Ca2MgH6 [P-3m1]
functional: PET-OMat-S (machine-learned potential)
V/N: 10.5 Å^3/atom

Zr2Pd2LiAg [Amm2]
functional: PBEsol
V/N: 17.2 Å^3/atom

zinc hydroxyfluoride [Pnma]
functional: r2SCAN
V/N: 9.3 Å^3/atom
experiment: volume = 9.38 Å³/atom (diffraction)

PdCo2PtGe2 [Amm2], at 4.5 GPa
functional: MACE-MPA-0 (machine-learned potential)
V/N: 13.5 Å^3/atom

Ba2RuRhSn2 [P-4m2]
functional: HSE06
V/N: 29.0 Å^3/atom

CaCe2Se4 [I-42d]
functional: r2SCAN+rVV10
V/N: 25.6 Å^3/atom

LiTiIrSi [F-43m]
functional: PBEsol
V/N: 13.1 Å^3/atom

ordered ZnS0.75Se0.25 [P-4m2], at a pressure of 16 GPa
functional: PBEsol
V/N: 17.2 Å^3/atom